First-principles data

Calculations on Hg5SeS4 (P3m1, no. 156) with HSE06 hybrid DFT yield a theoretical bandgap energy of 0.08 eV.

With r2SCAN meta-GGA, we obtain for SrHf4(PO4)6 (R-3) a B_0 of 64 GPa.

Calculations on a vacant oxygen site in barium zincate (P3121, no. 152) with HSE06 hybrid DFT (remark: further charges may be stable) yield a (2+/+) defect level above the top of the valence band of 2.06 eV, a (2+/+) defect level below the bottom of the conduction band of 1.88 eV, a (+/0) defect level above the top of the valence band of 2.33 eV and a (+/0) defect level below the bottom of the conduction band of 1.61 eV.

Calculations on Pd12PtCu6 (R-3) with r2SCAN meta-GGA yield a first-neighbor distance r(Pd–Pd) of 2.64 Å, a closest Pd–Cu contact distance of 2.65 Å and a closest Pd–Pt contact distance of 2.74 Å.

Calculations on Ba2PdRhO6 (C2/m, no. 12) with HSE06 hybrid DFT yield a theoretical smallest direct gap of 0.79 eV.

With AM05, we obtain for WRuCu (I4mm, no. 107) (keeping the NbRuCu lattice) a magnetization M of 0.07 μB/atom.

Calculations on La8Ga2Ge (C2/m, no. 12) with r2SCAN meta-GGA yield a 4p-projected electron count per Ga site in the occupied bands of 2.1, an E_F-referenced center of mass of the occupied Ga 4p partial DOS of -1.34 eV, a 4s-projected electron count per Ge site in the occupied bands of 1.3, an E_F-referenced center of mass of the occupied Ge 4s partial DOS of -8.14 eV, a 4p-projected electron count per Ge site in the occupied bands of 2.8 and an E_F-referenced center of mass of the occupied Ge 4p partial DOS of -2.09 eV.

With r2SCAN meta-GGA, we obtain for CaRu2C2 (I4/mmm, no. 139) a V_zz at the Ca nucleus of -2.72 ×10²¹ V/m², a Ca-site field-gradient asymmetry parameter of 0.00, a Ca quadrupolar coupling constant C_Q (absolute value) of 2.68 MHz, a highest Ca NQR frequency of 0.574 MHz, a V_zz at the Ru nucleus of 11.8 ×10²¹ V/m² and a Ru-site field-gradient asymmetry parameter of 0.00.

Measurements on CaC2 (CaC2-I, tetragonal, I4/mmm) find a bulk modulus of 62 GPa (powder, in situ high-pressure XRD). With r2SCAN meta-GGA, we obtain for calcium acetylide-III (C2/m, no. 12) a dω/dP of the highest-frequency phonon of 4.8 cm-1/GPa, a Grüneisen parameter of the highest-frequency mode of 0.15, a lowest mode gamma of vibrations at 50 cm-1 or higher of 0.11 and a B of 59 GPa.

Calculations on K3Na3VI8 (R-3m, no. 166) with r2SCAN+U+rVV10 yield a V-site μ_spin magnitude (incl. SOC) of 2.74 μ_B and a total spin magnetic moment with spin-orbit coupling of 3.00 μB per formula unit.

Calculations on Y12Co6Ge (Im-3, no. 204) with r2SCAN meta-GGA yield a Curie point T_c of 193 K, a T_MFA of 341 K and a paramagnetic Curie temperature θ_p of 341 K.

With HSE06 hybrid DFT, we obtain for Ba9La3Mg5Nb7O36 (Pmm2, no. 25) a theoretical band gap including spin-orbit coupling of 3.95 eV.

Calculations on interstitial H in CuGa3As2Se2 (P-4m2) (in the growth that favours it most) with r2SCAN with HSE06 band edges yield an energy of formation for net charge +1 with the electron chemical potential at the VBM of 1.24 eV and an energy of formation for net charge -1 with the electron chemical potential at the VBM of 2.90 eV.

With r2SCAN meta-GGA, we obtain for Rb3NaV2O7 (C2/m, no. 12) a 46 component of the elastic stiffness tensor in Voigt notation of 1.7 GPa.

Calculations on selenium at the phosphorus position in Au3SnP7 (P21/m, no. 11) (Wyckoff 4f, x = 0.28, y = 0.09, z = 0.2) with DD-RSH-CAM yield a (+/0) defect level above the top of the valence band of 0.38 eV and a (+/0) defect level below the bottom of the conduction band of 0.01 eV.

Calculations on chromium(VI) oxide (Ama2, no. 40) with r2SCAN+rVV10 with HSE06 band edges (remark: only lower bounds) yield a p-type doping limit above the VBM of 1.00 eV and an n-type pinning energy below the conduction band minimum of -0.23 eV.

Calculations on lanthanum at the barium position in BaTe4O9 (C2/c, no. 15) with r2SCAN with HSE06 band edges yield a 0–0 transition energy for hole capture starting from charge state -1 of 2.79 eV, a lattice relaxation energy for hole capture by the -1 charge state of 1.30 eV, a mean phonon energy ħω for hole capture at q = -1 of 44 meV, a classical barrier for nonradiative hole capture in charge state -1 of 0.43 eV, a peak photon energy emitted if hole capture by the -1 charge state is radiative of 1.50 eV and a spectral width of the emission at T = 300 K (h⁺ capture, initial q = -1) of 0.68 eV.

Calculations on C8H12Br2O4 (P21/c, no. 14) with r2SCAN+rVV10 yield an average electron effective mass of 6.90 m_e.

With r2SCAN+U+rVV10, we obtain for Tl2MnCl2F2 (I4/mmm, no. 139) a theoretical bandgap energy of 3.57 eV.

Calculations on Yb2Sn (P63/mmc, no. 194) with r2SCAN meta-GGA yield a u_rms of Yb along c at 298 K of 0.127 Å, an rms thermal displacement of Yb atoms normal to the c axis at 298 K of 0.115 Å, a u_rms of Sn along c at 298 K of 0.109 Å and an rms thermal displacement of Sn atoms normal to the c axis at 298 K of 0.095 Å.

With r2SCAN+U+rVV10 shifted to the HSE06 gap, we obtain for Co4(C2O4)(PO4)2·2H2O (P21/c, no. 14) a static refractive index n(0) of 1.72, a high-frequency dielectric constant ε_∞ of 2.94, a real refractive index (589 nm) of 1.74, a double refraction at long wavelengths of 0.086, a birefringence Δn at 589 nm of 0.093 and a V_d of 46.

Calculations on Ba2SnS3F2 (Pnma, no. 62) with r2SCAN meta-GGA yield a static dielectric constant ε_0 of 9.5.

Calculations on BaRuIrB2 (I-4m2) with r2SCAN meta-GGA yield a closest Ir–B contact distance of 2.10 Å, a closest Ru–B contact distance of 2.10 Å and a closest Ba–B contact distance of 3.44 Å.

With r2SCAN meta-GGA, we obtain for NiPt3Al2 (Cmmm, no. 65) a 3d-projected local density of states at the Fermi level per eV per nickel atom of 0.89, a 5d-projected local density of states at the Fermi level per eV per platinum atom of 0.27 and a 3p-projected local density of states at the Fermi level per eV per aluminum atom of 0.13.

With r2SCAN meta-GGA, we obtain for ZnBeS2 (P-4m2, no. 115) an E_above_hull of 32 meV atom⁻¹, an energy of cohesion of 3.86 eV atom⁻¹ and a mass density of 3.40 g/cm^3.

Calculations on the cubic boron phosphide (110)/monoclinic bismuth oxide (11-1) heterojunction with r2SCAN+rVV10 with HSE06 band edges yield a ΔE_v (BP relative to Bi2O3) of 1.30 eV.

Calculations on MgTaVCoIr2Sb3 (Cm, no. 8) (gap: G0W0, wavelength: 365, period: 100, width: 30, height: 150) with r2SCAN with the gap of G0W0 from r2SCAN, with independent particles yield a Re(ñ) of the film at 365 nm of 3.50 and an imaginary part of the film's refractive index at 365 nm of 2.51.

Calculations on MgHgS2 (R-3m) (at 4 GPa) with HSE06 hybrid DFT yield a theoretical minimum vertical band gap of 2.829 eV.

Calculations on Ba3SnS5 (I4/mcm, no. 140) with r2SCAN+rVV10 yield a B_0 of 41 GPa.

Calculations on CuAu2AlTe4 (I-42m, no. 121) with HSE06 hybrid DFT yield a theoretical bandgap energy of 0.00 eV.

Calculations on TiCrGe (Pnma, no. 62) with PBEsol+DMFT at 600 K with a fixed double counting yield a relative DMFT spectral weight of the magnetic ions at the poorer gap edge (taken as 0 for no gap or a gap set by a wide band) of 0.00 %.

With r2SCAN+rVV10, we obtain for Hf2CuGe4 (Cmcm) a magnetization M of 0.00 μB/atom.